DFT results

According to r²SCAN+rVV10, amorphous Si84Al10B6 oxide (remark: a learned potential made the glass) has a specific mass of 2.24 g/cm³.
According to G0W0 from r²SCAN, plus r²SCAN's shift by spin-orbit coupling, Cs$_2$SnP$_2$Se$_6$ (P2$_1$/c) (using the r2SCAN-rVV10 relaxed structure) has a calculated electronic band gap of 3.3 eV. Measurements on it find a band gap of 2.06 eV (monoclinic).
At the r²SCAN+rVV10 level, BaPtAs2 (Cm) shows an interband part of Im ε(ω) at a photon energy of 3 eV of 11 and an interband part of Im ε(ω) at a photon energy of 5 eV of 7.6.
According to DFT (r2SCAN), Mn$_5$Co$_6$Sb (Immm) has an average volume of manganese atoms by Bader partitioning of 10.7 Å³, an average volume of cobalt atoms by Bader partitioning of 12.5 Å³ and an average volume of antimony atoms by Bader partitioning of 16.7 Å³.
According to DFT (r2SCAN), Ca2V3O8 (C2/m) (remark: the magnetic order is undecided) has a maximum local moment m$_{max}$ of 0.80 μ_B, a μ$_{0M}$ of 0.22 T and a min(E$_{non}$-FM) − E$_{FM}$ of 1 meV per magnetic atom.
According to DFT (r2SCAN), PtIn$_6$Ga$_2$O$_8$ (Fm$\bar{3}$m) has an average phonon frequency of the Pt atoms of 160 cm⁻¹, an average phonon frequency of the In atoms of 150 cm⁻¹, an average phonon frequency of the Ga atoms of 233 cm⁻¹ and an average phonon frequency of the O atoms of 410 cm⁻¹.
According to DFT (r2SCAN), Y$_7$B (Pmma) has a volume per atom of 30 Å³ per atom.
According to DFT (r2SCAN), ferroelectric NaNO$_2$ has a volume per atom of 13 Å³ per atom. Experimentally, it has a volume of 13.00 Å³/atom (30 K, diffraction).
At the DFT (r2SCAN) level, Sr$_2$Pt$_9$Al$_{16}$ (Immm) shows a volume per atom of 17 Å³ per atom.
According to r²SCAN+rVV10, Pm-3m ScF3(110) on F-43m BeTe(110) has a work of separation W$_{sep}$ of 1.18 J/m^2, a shortest interatomic distance across the interface of 1.53 angstrom and an interface dipole barrier of 0.67 eV.
According to hybrid DFT (HSE06), SrCd$_5$ (F$\bar{4}$3m) has an electronic DOS in a window of about ±0.2 eV centered on the Fermi energy of 0.421 states/eV per atom, a C$_{11}$ of 29.37 GPa, a C$_{12}$ of 39.00 GPa and a C$_{44}$ of 8.79 GPa.
According to r²SCAN+rVV10, Rh$_2$S$_2$BrCl (Cm) has an energy above the hull (EAH) of 27 meV/atom, a cohesive energy per atom of 4.11 eV atom⁻¹ and a volumetric mass density of 5.24 g/cm³.
According to r²SCAN+rVV10, KIn$_5$Br$_6$ (C2/m) has a hole effective mass along [10$\bar{1}$] of 0.37 m0, a hole effective mass along [101] of 0.54 m0 and a m$_h$* (∥ b) of 0.95 m0.
At the DFT (r2SCAN) level, ordered Sr$_{0.5}$Ca$_{0.5}$S (R$\bar{3}$m) shows a net magnetic moment μ of 0.0 μ_B/atom.
According to DFT (LDA), rutile GeO2 (P42/mnm) has a calculated electronic band gap of 1.6 eV. When it is measured, the band gap is 4.68 eV (rutile).
According to DFT (PBEsol), VOCl (Pmmn) has a formation enthalpy of -1.9 eV atom⁻¹. As measured, it has a formation enthalpy of -607 kJ/mol (298.15 K).
At the hybrid DFT (HSE06) level, BaMgMnF$_7$ (P2$_1$/c) shows a calculated electronic band gap of 3.6 eV.
According to r²SCAN+rVV10, AsHSe$_2$ (P$\bar{1}$) has a Se 4p-band center vs. VBM (occupied states) of -3.23 eV.
At the r²SCAN+rVV10 level, CsCdBi (P4/nmm) shows a small-sphere absorption in water over the 400–700 nm range of 11 μm²/μm³ and a small-sphere absorption in water over the 700–1350 nm range of 2.2 μm²/μm³.
At the DFT (r2SCAN) level, Ba$_2$Pt$_6$AsP (R$\bar{3}$m) shows a DOS at the Fermi level of 0.43 per eV per atom.
According to DFT (r2SCAN), Ca$_4$NiO$_6$ (R$\bar{3}$c) has a volumetric mass density of 3.96 g/cm³, an E$_{hull}$ (compound itself excluded from the hull) of -9 meV/atom and a cohesive energy per atom of 5.37 eV atom⁻¹.
At the DFT (r2SCAN) level, BaSrSn (Pnma) shows a maximum polar-mode LO frequency ω$_{LO}$ of 137 cm⁻¹.
According to DFT (r2SCAN), Tm$_5$H$_4$F$_{11}$ (P$\bar{3}$m1) has a bulk modulus of 75 GPa.
According to WC, α-PbO2-type SnO2 (Pbcn) (-4.5% biaxial strain in the (100) plane) has a m$_e$* of 0.18 m0. Experimentally, unstrained SnO2 (P42/mnm) has an electron mass of 0.3 m_e (density-of-states).